orthorhombic Rh$_{8}$SnSb$_{2}$ [Immm, no. 71] by DFT-r2SCAN → unscreened plasma energy of free electrons 2.75 eV, least unscreened plasma energy over polarisations 2.45 eV, lowest plasmon 17.34 eV, plasmonic quality −ε1/ε2 at 633 nm 0.37, sunlight absorbed by an opaque piece 34 %, daylight through a 10 nm film 16 %
pseudowollastonite-type SrGeO$_{3}$ [C2/c, no. 15], electron transport by r²SCAN + spin-orbit coupling → highest power factor over relaxation time (300 K) 2.8 ×10¹⁰ W/(m K² s), highest power factor over relaxation time (600 K) 7.6 ×10¹⁰ W/(m K² s), highest power factor over relaxation time (900 K) 14 ×10¹⁰ W/(m K² s)
triclinic C$_{14}$H$_{16}$O$_{2}$ [P$\bar{1}$, no. 2] by r²SCAN+rVV10 → electron effective mass 8.40 m_e
monoclinic BaPdP [P2$_{1}$/c, no. 14] by r²SCAN+rVV10 → electron mass (along b) 0.55 m_e, electron mass (at 4° from c) 0.83 m_e, electron mass (at 4° from the normal to the bc plane) 6.7 m_e
triclinic C$_{10}$H$_{12}$O$_{4}$N$_{2}$ [P$\bar{1}$, no. 2] by r²SCAN+rVV10 → bulk over shear modulus 2.16, longitudinal sound speed 4.80 km/s, transverse sound speed 2.57 km/s, mean sound speed 2.87 km/s, Debye temperature 419 K, minimum lattice thermal conductivity 1.3 W/(m K)
RbCoO2 [I-42d] by DFT-HSE06 → sizes of the largest moments within atomic spheres (Co) 2.84 μB
tetragonal Zr$_{4}$CN$_{3}$ [I4/mmm, no. 139] by DFT-HSE06 → volume 12 Å³/atom
B2 LuPd by vdW-DF-cx → lattice constant a 3.394 Å [expt.: a = 3.415 Å (diffraction)]
Ca2Mg3CdNiS7 [R3m] by DFT-r2SCAN → gain of a spin spiral over the lowest collinear order 2.2 meV per magnetic atom, twist of the spin spiral 236 ° per nm, period of the spin spiral 15 Å, angle from collinear of the spiral's nearest spins that turn 89 °
triclinic C$_{6}$H$_{12}$Li$_{2}$O$_{12}$S$_{2}$ [P$\bar{1}$, no. 2] by r²SCAN+rVV10 → elastic constant (C44) 12.6 GPa, elastic constant (C55) 29.0 GPa, elastic constant (C66) 17.8 GPa, elastic constant (C14) -0.6 GPa, elastic constant (C15) -10.7 GPa, elastic constant (C16) 12.2 GPa
Pr6Fe13As [I4/mcm] by DFT-r2SCAN → nearest neighbours (Fe–Fe) 2.43 Å, nearest neighbours (Pr–Fe) 3.04 Å, nearest neighbours (Pr–As) 3.25 Å
tetragonal Mo$_{2}$Ru$_{5}$SiB$_{2}$ [P4/mbm, no. 127] by DFT-r2SCAN → field gradient Vzz (Mo) -8.36 ×10²¹ V/m², field gradient's asymmetry (Mo) 0.85, quadrupole coupling size (Mo) 4.45 MHz, highest NQR line (Mo) 1.21 MHz, field gradient Vzz (Si) 2.24 ×10²¹ V/m², field gradient's asymmetry (Si) 0.00
RaCrP2O7 [P-1] by r²SCAN+U → sizes of spin moments (with spin-orbit coupling, Cr) 3.11 μB
cubic Mn$_{2}$Al$_{3}$ [P4$_{1}$32, no. 213], dilute-limit Pd incorporation by DFT-r2SCAN (remark: it replaces Al) → heat of solution at saturation 0.43 eV, change of volume 0.1 Å³ per solute atom
orthorhombic Cs$_{4}$Au$_{2}$BiSb [Amm2, no. 38] by r²SCAN+rVV10 → isochoric specific heat at 298 K 0.157 J/(g K)
monoclinic Cs$_{2}$TlNd$_{3}$Te$_{6}$ [C2/m, no. 12] by r²SCAN+rVV10 → density 5.84 g/cm³, energy above competing phases 13 meV/atom